Simulation summary

Crystal	Space group	Theory	Remark	ω_max(Γ) [1/cm]	lab value
MgPb₅ZnTe₇	R3m, No. 160	MACE-MPA-0 (machine-learned potential)	without LO-TO splitting	239	-
Mo₃Ru	Immm, No. 71	PBEsol	without LO-TO splitting	244	-
Na3AlH6	P21/c	r²SCAN	without LO-TO splitting	1590	highest zone-centre phonon 1556 cm⁻¹ (Raman)
ZrAg₂Au	I4/mmm, No. 139	PBEsol	without LO-TO splitting	195	-